First-principles data

formula & symmetry & system & method & result & experiment \\
\hline
cubic LiCu₃TiS₄ & P4̄3m, cubic & on the r2SCAN structure & GLLB-SC & computed energy gap 2.7 eV & band gap = 2.23 eV (powder, diffuse reflectance) \\
tetragonal Zr₂Zn & I4/mmm, tetragonal & - & r2SCAN & magnitude of C_Q(Zn) 3.39 MHz; highest NQR transition frequency for Zn 1.02 MHz & - \\
Ge2SSe2Te & P3m1 & - & r²SCAN+rVV10 & lowest Γ-point phonon frequency excluding acoustic modes (imaginary reported as negative) 23.74 1/cm & - \\
tetragonal Ca₂Au₃AlGe₄ & P4̄m2, tetragonal & - & r2SCAN & imaginary part of the interband dielectric function at 0.5 eV 40; imaginary part of the interband dielectric function at 0.75 eV 24; imaginary part of the interband dielectric function at 1 eV 21; imaginary part of the interband dielectric function at 1.25 eV 14; imaginary part of the interband dielectric function at 1.5 eV 12; imaginary part of the interband dielectric function at 2 eV 20 & - \\
triclinic C₁₀H₁₈N₈NiO₂ & P1̄, triclinic & - & r²SCAN+rVV10 & bulk modulus K 15 GPa & - \\
orthorhombic PtCr₂O₆ & Pnnm, orthorhombic & at 600 K & r²SCAN+U & frequency ω at which the normalized cumulative κ_L of 100 nm grains reaches 50% 100 1/cm; frequency ω at which the normalized cumulative κ_L of 100 nm grains reaches 90% 252 1/cm & - \\
trigonal HfSnS₂Te₂ & P3m1, trigonal & - & r²SCAN+D3(BJ) & computed energy gap 0.0 eV & - \\
SrCaCoF6 & P-31c & - & r²SCAN+U & elastic constant C11 106 GPa; elastic constant C12 59.9 GPa; elastic constant C13 54.8 GPa; elastic constant C33 63.8 GPa; elastic constant C44 37.8 GPa; elastic constant C15 7.7 GPa & - \\
rhombohedral AgBS₂ & R3c, rhombohedral & point defect Vac_S, site 18b at 0.04 0.25 0.64, in the growth that favours it most & r²SCAN with HSE06 band edges & E_form (E_F at midgap) 2.08 eV & - \\
rhombohedral Ta₂Mo₃ (0001) & R3̄m, rhombohedral & 13.9 Å film & r2SCAN & near-Fermi-level density of states (DOS, window half-width ≈ 0.2 eV) 0.730 states/eV per atom & - \\
monoclinic LaMnSi₂ & P2₁/m, monoclinic & - & r2SCAN & V_zz at the La nucleus 4.01 ×10²¹ V/m²; EFG asymmetry (La) 0.92; magnitude of C_Q(La) 20.0 MHz; highest NQR transition frequency for La 3.88 MHz; V_zz at the Mn nucleus -4.01 ×10²¹ V/m²; EFG asymmetry (Mn) 0.37 & - \\
ZrOsB & Pmma & - & r2SCAN & net magnetic moment μ 0.0 Bohr magnetons per atom & - \\
Ni2In-type dicobalt germanide & - & - & r2SCAN & ΔE_f 0.1 eV/atom & - \\
roquesite (copper indium sulfide) & - & - & GW (G0W0@r²SCAN) & Z factor at the valence band edge 0.65; Z_CBM 0.72 & - \\
orthorhombic Sr₂YCu₂GaO₇ & Ima2, orthorhombic & at 300 K & r2SCAN & Λ_median of heat-carrying phonons 9.8 nm; median speed of heat-carrying phonons 2.5 km/s; median lifetime of heat-carrying phonons 4.5 ps & - \\
double half-Heusler Ti₂Ni₂InSb & - & - & r2SCAN & m_e* in the ab plane 0.93 m0; electron effective mass along the c axis 0.88 m0 & - \\
triclinic C₁₆H₂₀FeLiN & P1̄, triclinic & - & r²SCAN+rVV10 & distance to the convex hull 172 meV/atom; cohesive energy E_c 4.69 eV/atom; ρ 1.51 g/cm^3 & - \\
HgZnTe2 & Pmc21 & (100) surface, ending in ZnTe over HgTe, from the bulk band edges & r²SCAN+rVV10 & surface ionization potential (IP) 5.1 eV & - \\
monoclinic Ag₂Al₂Te₃Se & C2, monoclinic & hole transport & HSE06 + spin-orbit coupling & thermopower at 300 K for a doping level of 1e+18 cm⁻³ 410 μV K⁻¹; thermopower at 300 K for a doping level of 1e+19 cm⁻³ 226 μV K⁻¹; thermopower at 300 K for a doping level of 1e+20 cm⁻³ 109 μV K⁻¹; thermopower at 300 K for a doping level of 1e+21 cm⁻³ 52 μV K⁻¹ & - \\
La6RuSb2 & P-62m & - & r²SCAN+rVV10 & total spin moment M_spin with spin–orbit coupling (SOC) 2.04 μB per formula unit & - \\
rhombohedral RhSiTe₃ & R3̄, rhombohedral & - & r²SCAN+rVV10 & root-mean-square displacement of Rh along one axis at 0 K 0.036 Å; root-mean-square displacement of Si along one axis at 0 K 0.051 Å; root-mean-square displacement of Te along one axis at 0 K 0.038 Å & - \\
triclinic Gd₂Zn(SO₄)₂(TeO₃)₂ & P1̄, triclinic & at 300 K & r2SCAN & median speed of heat-carrying phonons 2.3 km/s & - \\
trigonal Rb₃Nd(BO₃)₂ & P3̄m1, trigonal & - & r2SCAN & average electron effective mass 0.55 m0 & - \\
tetragonal Hf₄NbN₅ & I4/m, tetragonal & neutral point defect Vac_N (next to 5 Hf and 1 Nb), 30-atom cell & PBEsol+DMFT & highest long-lived on-site d-electron moment in the paramagnetic (PM) phase 0.123 Bohr magnetons; instantaneous d-shell moment (maximum over sites) 1.640 Bohr magnetons & - \\